First-principles data

r2SCAN with independent particles and HSE06's gap, at 589 nm predicts that HgTeO3 (Pnma) has a birefringence Δn at 589 nm for a photon energy below the direct gap of 0.051 and an index of refraction at λ = 589 nm (if hν is below the direct bandgap) of 2.23.

r2SCAN+rVV10 predicts that TlMg2SbTe4 (R-3m) has an enthalpy of formation of -0.57 eV per atom.

PBE+D3(BJ) gives a sheet of BiSb5Te9 (Cm) (1 layer) a cleaving energy of 0.45 J/m^2.

DFT-HSE06 predicts that Na2SiAs2 (Ibam) has a computed band gap of 1.29 eV.

r2SCAN+rVV10, for the best-conducting or the mean polarisation predicts that L10 PtZn (P4/mmm) has a ħω_p of the lowest plasmon (most conductive polarisation or polarisation average) of 16.44 eV.

DFT-PBE predicts that LuFe2P2 (I4/mmm) has an enthalpy of formation of -0.99 eV per atom.

DFT-PBE gives Gd2NiAu (Fm-3m) a maximum local moment m_max of 7.00 μB, a spontaneous magnetization of 0.00 T, a Fermi-level spin polarization magnitude of 0.0 % and a magnetic energy difference ΔE = E_other − EFM (lowest-energy other order) of -6 meV per magnetic atom.

TPSS gives NbRuN (P4/nmm) (remark: doubtful: it includes the strain energy of another functional's geometry) an enthalpy of formation of -0.62 eV per atom.

r2SCAN+rVV10 predicts that TiFeP (Pnma) has a density of 6.16 g/cm^3, an energy above the convex hull of competing phases of 11 meV/atom, an energy of cohesion of 5.46 eV per atom and a density of states at the Fermi level of 0.45 per eV per atom.

r2SCAN+rVV10 predicts that Cs3Sn2I2Br5 (I4/mmm) has a density of 4.25 g/cm^3, an energy above the convex hull of competing phases of -1 meV/atom and an energy of cohesion of 3.03 eV per atom.

DFT-r2SCAN gives wurtsalt ZnZrN2 a Fröhlich polaron mass for holes of 0.740 m_e, a Fröhlich coupling constant for holes of 1.05, a large hole polaron binding energy of 78.2 meV, an average energy of the polar LO modes of 74 meV, a clamped-ion dielectric constant ε∞ for polaron modeling of 7.94 and a static dielectric constant ε0 in the Fröhlich polaron model of 36.6.

DFT-r2SCAN gives Pd6TlBi (P4/mmm) a density of 12.96 g/cm^3, an energy above the convex hull of competing phases of -24 meV/atom, an energy of cohesion of 3.89 eV per atom and a density of states at the Fermi level of 0.16 per eV per atom.

r2SCAN+U gives LiNiVF6 (P4_2nm) a density of 3.92 g/cm^3 and an energy above the convex hull of competing phases of -9 meV/atom.

optB86b-vdW predicts that P (R-3m) has a density of 3.18 g/cm^3 and a density of states at the Fermi level of 0.32 per eV per atom. Experimentally, P (white (cubic), I-43m) has a density of 1.83 g/cm³.

HSE06+D3 gives Cs2CrP2 (P-1) a computed band gap of 0.00 eV.

DFT-PBEsol predicts that chalcopyrite CuGaSe2 (I-42d) (remark: without LO-TO splitting) has a highest phonon wavenumber at q = 0 (without LO–TO splitting) of 243 cm^-1. Experiment gives CuGaSe2 (I-42d) a highest zone-centre phonon of 257 cm⁻¹ (polarised infrared reflectivity).

r2SCAN, from the Fermi surface predicts that Hf10In3Sb3 (P-62m) has a ⟨ħω_p⟩ of 2.35 eV.

DFT-PBE predicts that GeSiCSn (R3m) (-2.4% biaxial strain in the (10-10) plane) has an out-of-plane strain ε⊥ for the (10-10) orientation of 2.425 %.

DFT-r2SCAN gives Nb8C7 (Fm-3m) a solar absorption efficiency of a flat surface of 42 %, a negative of the ratio of the real to the imaginary part of the permittivity at 633 nm of 0.00, a reflectance (633 nm) of 51 %, a variation of reflectance R with polarisation at 633 nm of 0 points and a plasma frequency anisotropy ωp,mid/ωp,max along the principal axes of 1.

r2SCAN+rVV10 gives MgZrRhTl (F-43m) an enthalpy of formation of -0.32 eV per atom.

rev-vdW-DF2 gives Ga3B3N4P2 (P3m1) (on the lattice of Al3B3N4P2) an electronic density of states near the Fermi level (within about 0.4 eV) of 0.235 states/eV per atom.

PBE0 gives In2AlP3 (P3m1) a computed direct band gap of 2.698 eV.

MACE-MPA-0 (machine-learned potential) predicts that CoNi4Si10 (R-3m) (+1% uniaxial strain along [0001]) has a volume per atom of 13.4 Å³ per atom.

DFT-r2SCAN predicts that Li2MgSi (F-43m) has a volume per atom of 16.0 Å³ per atom.